Simulation summary

When TaNbCo6Al4 (I4/mmm) (-1.5% biaxial strain in the (001) plane) is calculated with r2SCAN, the a is 3.878 Å, the lattice parameter c is 19.00 Å, the density ρ is 8.547 g/cm3, the mean nearest-neighbour distance is 2.464 Å, the shortest Ta–neighbor distance in the first coordination shell is 2.664 Å and the distance from tantalum to the furthest atom in its first coordination sphere is 2.742 Å. We ran HSE06 on Na2TlNbO4 (I-42m) and found that its a is 5.875 Å, its lattice parameter c is 7.860 Å, its density ρ is 4.986 g/cm3, its mean nearest-neighbour distance is 2.093 Å, its shortest Tl–neighbor distance in the first coordination shell is 2.841 Å and its distance from thallium to the furthest atom in its first coordination sphere is 3.252 Å. We ran PBEsol on Zn substituting for In (site 3 of 3) in In7GaAs8 (I-4m2) (1 in 14) and found that its a is 8.490 Å, its lattice parameter c is 12.00 Å, its mean dopant–neighbour distance over the 4 closest atoms is 2.442 Å and its relative variation of the volume per atom is -1.860 %. When Li(H2SeO3)(HSeO3) (Pc) is calculated with HSE06, the a is 5.488 Å, the b lattice parameter is 8.461 Å, the lattice parameter c is 7.121 Å and the unit-cell angle β is 123.08 deg. We ran r2SCAN+D3(BJ) on an Al<sub>Mg</sub> center in MgBrAt (C2/m) (on 1 of 12 sublattice sites) and found that its a is 14.69 Å, its b lattice parameter is 4.105 Å, its lattice parameter c is 6.960 Å, its mean dopant–neighbour distance over the 6 closest atoms is 2.900 Å and its relative variation of the volume per atom is 0.319 %. When ordered Sn<sub>0.125</sub>Ge<sub>0.75</sub>Si<sub>0.125</sub> (I-4) ((001) plane strained biaxially by +1%) is calculated with r2SCAN, the a is 5.812 Å, the lattice parameter c is 11.41 Å, the density ρ is 5.019 g/cm3, the mean nearest-neighbour distance is 2.470 Å, the shortest Ge–neighbor distance in the first coordination shell is 2.437 Å and the distance from germanium to the furthest atom in its first coordination sphere is 2.621 Å. When C<sub>18</sub>H<sub>8</sub>B<sub>2</sub>N<sub>4</sub>O<sub>4</sub> (P-1) (at a pressure of 3 GPa) is calculated with r2SCAN+D3(BJ), the a is 5.440 Å, the b lattice parameter is 5.666 Å, the lattice parameter c is 12.09 Å, the density ρ is 1.773 g/cm3, the mean nearest-neighbour distance is 1.193 Å and the shortest H–neighbor distance in the first coordination shell is 1.074 Å. In experiments on C18H8B2N4O4 (P-1), a = 5.962, b = 6.024, c = 12.686 Å (single crystal, 173 K, single-crystal X-ray diffraction, on the paper's own axes). When LiOH (P4/nmm) is calculated with PBE, the a is 3.568 Å. In experiments on it, a = 3.546, c = 4.334 Å (red PbO type). When a Pt<sub>Cu</sub> center in Pd<sub>3</sub>CuGa<sub>2</sub> (P4/mmm) (on 1 of 4 sublattice sites) is calculated with r2SCAN, the a is 3.165 Å, the lattice parameter c is 8.521 Å, the mean dopant–neighbour distance over the 10 closest atoms is 2.723 Å and the relative variation of the volume per atom is 1.536 %. We ran PBE on Mo<sub>2</sub>S<sub>3</sub> (P2<sub>1</sub>/m) and found that its a is 6.166 Å, its b lattice parameter is 3.202 Å and its lattice parameter c is 8.678 Å. When a Si<sub>P</sub> center (site 1 of 3) in In<sub>8</sub>P<sub>3</sub>As<sub>2</sub>Sb<sub>3</sub> (Cm) (on 1 of 9 sublattice sites) is calculated with r2SCAN, the a is 7.558 Å, the b lattice parameter is 4.369 Å, the lattice parameter c is 29.07 Å, the mean dopant–neighbour distance over the 4 closest atoms is 2.589 Å and the relative variation of the volume per atom is 0.076 %. When beta-NiAl is calculated with vdW-DF-cx, the a is 2.870 Å. In experiments on it, a = 2.865 Å (B2, powder, mechanically alloyed from Ni-40Al-5Nb-5C, coexisting with NbC, probably Ni-rich). When TiSiO4 (Cmmm) is calculated with r2SCAN, the a is 6.223 Å, the b lattice parameter is 6.292 Å, the lattice parameter c is 2.794 Å, the density ρ is 4.249 g/cm3, the mean nearest-neighbour distance is 1.822 Å and the shortest O–neighbor distance in the first coordination shell is 1.799 Å. When a Fe<sub>Ti</sub> center (12-fold site) in Ti<sub>3</sub>B<sub>4</sub> (Immm) (Fe doping level: 6.67%) is calculated with r2SCAN, the a is 3.028 Å, the b lattice parameter is 3.255 Å, the lattice parameter c is 13.67 Å, the mean dopant–neighbour distance over the 12 closest atoms is 2.413 Å and the relative variation of the volume per atom is -0.568 %. When Rb<sub>2</sub>PdF<sub>5</sub> (P4/mmm) (at a pressure of 2.5 GPa) is calculated with r2SCAN, the a is 5.795 Å, the lattice parameter c is 4.185 Å, the density ρ is 4.399 g/cm3, the mean nearest-neighbour distance is 2.207 Å, the shortest Rb–neighbor distance in the first coordination shell is 2.898 Å and the distance from rubidium to the furthest atom in its first coordination sphere is 2.930 Å. We ran HSE06 on CsBiGeS<sub>4</sub> (P2<sub>1</sub>/c) and found that its a is 6.703 Å, its b lattice parameter is 7.067 Å, its lattice parameter c is 19.464 Å and its unit-cell angle β is 111.91 deg. We ran r2SCAN+rVV10 on a S<sub>Te</sub> center (site 4 of 4) in Mo<sub>3</sub>VSe<sub>4</sub>Te<sub>4</sub> (P3m1) (S doping level: 25%) and found that its a is 3.382 Å, its lattice parameter c is 26.71 Å, its mean dopant–neighbour distance over the 3 closest atoms is 2.450 Å and its relative variation of the volume per atom is -4.218 %. We ran PBEsol on Mn<sub>3</sub>FeNi<sub>4</sub> (P2/m) and found that its a is 4.167 Å, its b lattice parameter is 2.708 Å, its lattice parameter c is 8.297 Å, its density ρ is 8.182 g/cm3, its mean nearest-neighbour distance is 2.475 Å and its conventional unit cell angle β is 99.23 deg. When an Al<sub>Ru</sub> center in L12 NbRu<sub>3</sub> (Pm-3m) (on 1 of 24 sublattice sites) is calculated with r2SCAN, the a is 3.874 Å, the mean dopant–neighbour distance over the 12 closest atoms is 2.765 Å and the relative variation of the volume per atom is 0.191 %. When Sc<sub>2</sub>Cu<sub>6</sub>Ge (C2/m) (under uniaxial strain of +1.5% in the [100] direction) is calculated with r2SCAN, the a is 8.663 Å, the b lattice parameter is 5.239 Å, the lattice parameter c is 5.795 Å, the density ρ is 6.955 g/cm3, the mean nearest-neighbour distance is 2.451 Å and the shortest Sc–neighbor distance in the first coordination shell is 2.762 Å. When CaNiF6 (R-3) is calculated with PBEsol (remark: doubtful), the a is 5.047 Å. We ran r2SCAN on Mo<sub>3</sub>RuCN (Imm2) and found that its a is 4.167 Å, its b lattice parameter is 4.184 Å, its lattice parameter c is 8.275 Å, its density ρ is 9.552 g/cm3, its mean nearest-neighbour distance is 2.095 Å and its shortest Ru–neighbor distance in the first coordination shell is 2.099 Å. When BaGe<sub>4</sub>O<sub>9</sub> (P321) ((11-20) plane strained biaxially by +1.6%) is calculated with r2SCAN, the a is 11.75 Å, the lattice parameter c is 4.831 Å, the density ρ is 5.005 g/cm3, the mean nearest-neighbour distance is 1.836 Å, the shortest Ge–neighbor distance in the first coordination shell is 1.745 Å and the distance from germanium to the furthest atom in its first coordination sphere is 1.916 Å. Experiment gives unstrained BaGe4O9 (P321) a = 11.61, c = 4.74 Å (X-ray powder diffraction). Experiment gives unstrained BaGe4O9 (hexagonal) a density of 5.09 g/cm³. We ran HSE06 on Al<sub>3</sub>B<sub>2</sub>Sb<sub>5</sub> (I-4m2) ((001) plane strained biaxially by -1.5%) and found that its a is 3.999 Å, its lattice parameter c is 29.94 Å, its density ρ is 4.935 g/cm3, its mean nearest-neighbour distance is 2.475 Å, its shortest B–neighbor distance in the first coordination shell is 2.350 Å and its distance from boron to the furthest atom in its first coordination sphere is 2.361 Å. When ordered NiSi<sub>0.5</sub>Ge<sub>0.5</sub> (Fm-3m) (at a pressure of 8 GPa) is calculated with r2SCAN, the a is 5.657 Å, the density ρ is 8.002 g/cm3, the mean nearest-neighbour distance is 2.450 Å, the shortest Si–neighbor distance in the first coordination shell is 2.450 Å, the distance from silicon to the furthest atom in its first coordination sphere is 2.450 Å and the volume change is -4.127 %. We ran rev-vdW-DF2 on AsAt<sub>3</sub> (R-3) and found that its a is 7.315 Å, its lattice parameter c is 20.41 Å, its density ρ is 7.424 g/cm3 and its mean nearest-neighbour distance is 2.931 Å. When BeZn<sub>2</sub>STe<sub>2</sub> (P6<sub>3</sub>mc) is calculated with HSE06, the a is 4.053 Å, the lattice parameter c is 19.99 Å, the density ρ is 4.987 g/cm3, the mean nearest-neighbour distance is 2.379 Å, the shortest Te–neighbor distance in the first coordination shell is 2.488 Å and the distance from tellurium to the furthest atom in its first coordination sphere is 2.648 Å. We ran r2SCAN on Ga<sub>4</sub>Al<sub>2</sub>PAs<sub>5</sub> (R3) and found that its a is 6.880 Å and its lattice parameter c is 19.64 Å. When Cl substituting for Te (site 6 of 7) in Mg2Cd5Te7 (R3m) (1 in 21) is calculated with r2SCAN, the a is 4.625 Å, the lattice parameter c is 78.95 Å, the mean dopant–neighbour distance over the 4 closest atoms is 2.819 Å and the relative variation of the volume per atom is -0.042 %. When SrCaMgPAs (Cmc2<sub>1</sub>) is calculated with PBEsol, the a is 4.290 Å, the b lattice parameter is 16.53 Å, the lattice parameter c is 7.143 Å, the density ρ is 3.383 g/cm3, the mean nearest-neighbour distance is 2.741 Å and the mean nearest-neighbour (NN) distance of strontium for a coordination number of 9 is 3.348 Å. We ran r2SCAN+rVV10 on Ag2WBr6 (R-3, no. 148) and found that its a is 6.905 Å, its lattice parameter c is 17.47 Å, its density ρ is 6.072 g/cm3, its mean nearest-neighbour distance is 2.571 Å, its shortest Br–neighbor distance in the first coordination shell is 2.521 Å and its distance from bromine to the furthest atom in its first coordination sphere is 3.035 Å. We ran LAK on PbFCl-type SrClF and found that its a is 4.142 Å and its lattice parameter c is 6.998 Å. Measurements on it find a = 4.129 Å (PbFCl type).